Simulation summary

Cs2KTiF6 [Fm-3m, no. 225] was studied in DFT (PBEsol), where its spin polarisation of the electronic states near the Fermi level equals 100 % and its maximum spin magnetic moment on a single atom equals 0.801 μB.
Within r2SCAN+D3(BJ), GeTe [Cmc21] (on the lattice of SiTe) (remark: without LO-TO splitting) is found to have a highest-frequency Γ mode without LO–TO splitting of 293 cm-1. As measured, unstrained GeTe (R3m) has a highest zone-centre phonon of 123 cm⁻¹ (Raman).